We ran r2SCAN+rVV10 on C3H5KN2O5 (space group Pnnm) and found that its frequency of the highest phonon mode is 3668 cm^-1, its frequency of the uppermost LO branch as q → 0 is 3668 cm^-1, its phonon band centre is 958 cm^-1, its Debye temperature ΘD based on the mean phonon frequency ⟨ω⟩ is 1837 K, its maximum phonon gap width Δω_max is 1529 cm^-1 and its vibrational zero-point energy is 178.1 meV atom⁻¹. We ran r2SCAN+U on tetragonal Fe2O6Te (space group P42/mnm) and found that its frequency of the highest phonon mode is 765 cm^-1, its phonon band centre is 392 cm^-1, its Debye temperature ΘD based on the mean phonon frequency ⟨ω⟩ is 752 K, its maximum phonon gap width Δω_max is 0 cm^-1, its vibrational zero-point energy is 72.9 meV atom⁻¹ and its specific isochoric heat capacity cv at T = 298 K is 0.492 kJ/(kg K). We ran DFT-r2SCAN on Zn3B7O13F (space group R3c) and found that its frequency of the highest phonon mode is 1432 cm^-1, its frequency of the uppermost LO branch as q → 0 is 1432 cm^-1, its phonon band centre is 620 cm^-1, its Debye temperature ΘD based on the mean phonon frequency ⟨ω⟩ is 1189 K, its maximum phonon gap width Δω_max is 157 cm^-1 and its vibrational zero-point energy is 115.2 meV atom⁻¹. When monoclinic As2BaIn2 (space group P2/m) is calculated with r2SCAN+rVV10, the frequency of the highest phonon mode is 218 cm^-1, the phonon band centre is 122 cm^-1, the Debye temperature ΘD based on the mean phonon frequency ⟨ω⟩ is 233 K, the maximum phonon gap width Δω_max is 0 cm^-1, the vibrational zero-point energy is 22.6 meV atom⁻¹ and the specific isochoric heat capacity cv at T = 298 K is 0.233 kJ/(kg K). We ran DFT-r2SCAN on Ag2W2O7 (space group P-1) and found that its frequency of the highest phonon mode is 1002 cm^-1, its frequency of the uppermost LO branch as q → 0 is 1001 cm^-1, its phonon band centre is 342 cm^-1, its Debye temperature ΘD based on the mean phonon frequency ⟨ω⟩ is 655 K, its maximum phonon gap width Δω_max is 49 cm^-1 and its vibrational zero-point energy is 63.5 meV atom⁻¹. We ran DFT-r2SCAN on cubic CoFe15 (space group Pm-3m) and found that its frequency of the highest phonon mode is 310 cm^-1, its phonon band centre is 220 cm^-1, its Debye temperature ΘD based on the mean phonon frequency ⟨ω⟩ is 422 K, its maximum phonon gap width Δω_max is 0 cm^-1, its vibrational zero-point energy is 41.0 meV atom⁻¹ and its specific isochoric heat capacity cv at T = 298 K is 0.403 kJ/(kg K). When brookite (O2Ti) is calculated with DFT-r2SCAN, the frequency of the highest phonon mode is 872 cm^-1, the frequency of the uppermost LO branch as q → 0 is 872 cm^-1, the phonon band centre is 391 cm^-1, the Debye temperature ΘD based on the mean phonon frequency ⟨ω⟩ is 750 K, the maximum phonon gap width Δω_max is 0 cm^-1 and the vibrational zero-point energy is 72.7 meV atom⁻¹. When O2Ti (rutile, P42/mnm) is measured, the Debye temperature is 784.4 K (298 K, from elastic constants, Hill average of single-crystal elastic constants, ultrasonic pulse). When MgCrV(PO4)2F2 (space group P-1) is calculated with r2SCAN+U, the frequency of the highest phonon mode is 1256 cm^-1, the frequency of the uppermost LO branch as q → 0 is 1221 cm^-1, the phonon band centre is 475 cm^-1, the Debye temperature ΘD based on the mean phonon frequency ⟨ω⟩ is 911 K, the maximum phonon gap width Δω_max is 255 cm^-1 and the vibrational zero-point energy is 88.3 meV atom⁻¹. When orthorhombic Ag2BaS4Ti (space group I222) is calculated with DFT-r2SCAN, the frequency of the highest phonon mode is 440 cm^-1, the frequency of the uppermost LO branch as q → 0 is 440 cm^-1, the phonon band centre is 170 cm^-1, the Debye temperature ΘD based on the mean phonon frequency ⟨ω⟩ is 326 K, the maximum phonon gap width Δω_max is 82 cm^-1 and the vibrational zero-point energy is 31.6 meV atom⁻¹. When trigonal O6SnV2 (space group P-31m) is calculated with DFT-r2SCAN (remark: has imaginary modes; may be too low, without LO-TO splitting), the frequency of the highest phonon mode is 770 cm^-1. We ran DFT-r2SCAN on orthorhombic Bi2Co2NbSc (space group Pmn21) and found that its frequency of the highest phonon mode is 291 cm^-1, its frequency of the uppermost LO branch as q → 0 is 291 cm^-1, its phonon band centre is 174 cm^-1, its Debye temperature ΘD based on the mean phonon frequency ⟨ω⟩ is 333 K, its maximum phonon gap width Δω_max is 27 cm^-1 and its vibrational zero-point energy is 32.3 meV atom⁻¹. When cubic MnO3Sr is calculated with r2SCAN+U, the frequency of the highest phonon mode is 796 cm^-1, the frequency of the uppermost LO branch as q → 0 is 702 cm^-1, the phonon band centre is 327 cm^-1, the Debye temperature ΘD based on the mean phonon frequency ⟨ω⟩ is 628 K, the maximum phonon gap width Δω_max is 111 cm^-1 and the vibrational zero-point energy is 60.8 meV atom⁻¹. When rhombohedral C6Ca is calculated with DFT-r2SCAN, the frequency of the highest phonon mode is 1490 cm^-1, the phonon band centre is 747 cm^-1, the Debye temperature ΘD based on the mean phonon frequency ⟨ω⟩ is 1433 K, the maximum phonon gap width Δω_max is 0 cm^-1, the vibrational zero-point energy is 138.9 meV atom⁻¹ and the specific isochoric heat capacity cv at T = 298 K is 0.734 kJ/(kg K). Experimentally, it has a Debye temperature of 598 K (calorimetric, relaxation calorimetry). When TaW3 (space group Fm-3m) is calculated with DFT-r2SCAN, the frequency of the highest phonon mode is 215 cm^-1, the phonon band centre is 162 cm^-1, the Debye temperature ΘD based on the mean phonon frequency ⟨ω⟩ is 311 K, the maximum phonon gap width Δω_max is 0 cm^-1, the vibrational zero-point energy is 30.2 meV atom⁻¹ and the specific isochoric heat capacity cv at T = 298 K is 0.129 kJ/(kg K). When hexagonal AlLa3S7Zn (space group P63) is calculated with DFT-r2SCAN, the frequency of the highest phonon mode is 486 cm^-1, the frequency of the uppermost LO branch as q → 0 is 486 cm^-1, the phonon band centre is 202 cm^-1, the Debye temperature ΘD based on the mean phonon frequency ⟨ω⟩ is 388 K, the maximum phonon gap width Δω_max is 63 cm^-1 and the vibrational zero-point energy is 37.6 meV atom⁻¹. When Li5Pt2H9 (space group I4/mcm) is calculated with DFT-r2SCAN (remark: may be too low, without LO-TO splitting), the frequency of the highest phonon mode is 2125 cm^-1. We ran DFT-r2SCAN on hexagonal GaOPSr (space group P63mc) and found that its frequency of the highest phonon mode is 656 cm^-1, its phonon band centre is 248 cm^-1, its Debye temperature ΘD based on the mean phonon frequency ⟨ω⟩ is 477 K, its maximum phonon gap width Δω_max is 136 cm^-1, its vibrational zero-point energy is 46.2 meV atom⁻¹ and its specific isochoric heat capacity cv at T = 298 K is 0.423 kJ/(kg K). We ran DFT-r2SCAN on cubic BiPtSc (space group F-43m) (remark: may be too low, without LO-TO splitting) and found that its frequency of the highest phonon mode is 243 cm^-1. When rhombohedral MnNiO6Ti2 (space group R3) is calculated with r2SCAN+U, the frequency of the highest phonon mode is 747 cm^-1, the frequency of the uppermost LO branch as q → 0 is 743 cm^-1, the phonon band centre is 369 cm^-1, the Debye temperature ΘD based on the mean phonon frequency ⟨ω⟩ is 708 K, the maximum phonon gap width Δω_max is 0 cm^-1 and the vibrational zero-point energy is 68.6 meV atom⁻¹. When rhombohedral NaSmTe2 (space group R-3m) is calculated with r2SCAN+rVV10, the frequency of the highest phonon mode is 184 cm^-1, the frequency of the uppermost LO branch as q → 0 is 184 cm^-1, the phonon band centre is 104 cm^-1, the Debye temperature ΘD based on the mean phonon frequency ⟨ω⟩ is 200 K, the maximum phonon gap width Δω_max is 0 cm^-1 and the vibrational zero-point energy is 19.4 meV atom⁻¹. When cubic Mn-I boracite (B7IMn3O13) is calculated with r2SCAN+U, the frequency of the highest phonon mode is 1256 cm^-1, the phonon band centre is 592 cm^-1, the Debye temperature ΘD based on the mean phonon frequency ⟨ω⟩ is 1136 K, the maximum phonon gap width Δω_max is 6 cm^-1, the vibrational zero-point energy is 110.2 meV atom⁻¹ and the specific isochoric heat capacity cv at T = 298 K is 0.580 kJ/(kg K). When CsCl-type MgPd (space group Pm-3m) is calculated with DFT-r2SCAN, the frequency of the highest phonon mode is 315 cm^-1, the phonon band centre is 181 cm^-1, the Debye temperature ΘD based on the mean phonon frequency ⟨ω⟩ is 347 K, the maximum phonon gap width Δω_max is 88 cm^-1, the vibrational zero-point energy is 33.7 meV atom⁻¹ and the specific isochoric heat capacity cv at T = 298 K is 0.354 kJ/(kg K). We ran DFT-r2SCAN on RuAl2 (space group Fddd) (remark: may be too low, without LO-TO splitting) and found that its frequency of the highest phonon mode is 476 cm^-1. When SrMn2Sb2 (space group P-3m1) is calculated with r2SCAN+rVV10, the frequency of the highest phonon mode is 222 cm^-1, the frequency of the uppermost LO branch as q → 0 is 222 cm^-1, the phonon band centre is 127 cm^-1, the Debye temperature ΘD based on the mean phonon frequency ⟨ω⟩ is 244 K, the maximum phonon gap width Δω_max is 0 cm^-1 and the vibrational zero-point energy is 23.7 meV atom⁻¹. Measurements on SrMn2Sb2 (P-3m1) find a Debye temperature of 242.5 K (trigonal CaAl2Si2-type, calorimetric, heat capacity). We ran DFT-r2SCAN on orthorhombic Ca3O7Sn2 (space group Cmc21) and found that its frequency of the highest phonon mode is 715 cm^-1, its phonon band centre is 330 cm^-1, its Debye temperature ΘD based on the mean phonon frequency ⟨ω⟩ is 634 K, its maximum phonon gap width Δω_max is 53 cm^-1, its vibrational zero-point energy is 61.4 meV atom⁻¹ and its specific isochoric heat capacity cv at T = 298 K is 0.506 kJ/(kg K). We ran DFT-r2SCAN on cubic F6Rb2Si (space group Fm-3m) and found that its frequency of the highest phonon mode is 791 cm^-1, its frequency of the uppermost LO branch as q → 0 is 791 cm^-1, its phonon band centre is 306 cm^-1, its Debye temperature ΘD based on the mean phonon frequency ⟨ω⟩ is 587 K, its maximum phonon gap width Δω_max is 143 cm^-1 and its vibrational zero-point energy is 56.9 meV atom⁻¹. When rhombohedral Bi2S4Sr3Te2 (space group R-3m) is calculated with r2SCAN+rVV10, the frequency of the highest phonon mode is 287 cm^-1, the frequency of the uppermost LO branch as q → 0 is 287 cm^-1, the phonon band centre is 134 cm^-1, the Debye temperature ΘD based on the mean phonon frequency ⟨ω⟩ is 257 K, the maximum phonon gap width Δω_max is 0 cm^-1 and the vibrational zero-point energy is 24.9 meV atom⁻¹. We ran DFT-r2SCAN on rhombohedral F6PbZn (space group R-3) and found that its frequency of the highest phonon mode is 567 cm^-1, its frequency of the uppermost LO branch as q → 0 is 561 cm^-1, its phonon band centre is 249 cm^-1, its Debye temperature ΘD based on the mean phonon frequency ⟨ω⟩ is 478 K, its maximum phonon gap width Δω_max is 72 cm^-1 and its vibrational zero-point energy is 46.4 meV atom⁻¹. When TeSe5 (space group C2) is calculated with r2SCAN+rVV10, the frequency of the highest phonon mode is 243 cm^-1, the phonon band centre is 123 cm^-1, the Debye temperature ΘD based on the mean phonon frequency ⟨ω⟩ is 236 K, the maximum phonon gap width Δω_max is 25 cm^-1, the vibrational zero-point energy is 22.9 meV atom⁻¹ and the specific isochoric heat capacity cv at T = 298 K is 0.276 kJ/(kg K). When rhombohedral N6OOs2Sr6 (space group R-3) is calculated with DFT-r2SCAN, the frequency of the highest phonon mode is 842 cm^-1. When V2SiO5 (space group Fddd) is calculated with r2SCAN+U, the frequency of the highest phonon mode is 1066 cm^-1, the frequency of the uppermost LO branch as q → 0 is 1042 cm^-1, the phonon band centre is 452 cm^-1, the Debye temperature ΘD based on the mean phonon frequency ⟨ω⟩ is 867 K, the maximum phonon gap width Δω_max is 246 cm^-1 and the vibrational zero-point energy is 84.0 meV atom⁻¹. We ran DFT-r2SCAN on orthorhombic Ag2GeHgO4 (space group Fmm2) (remark: has imaginary modes; may be too low, without LO-TO splitting) and found that its frequency of the highest phonon mode is 733 cm^-1.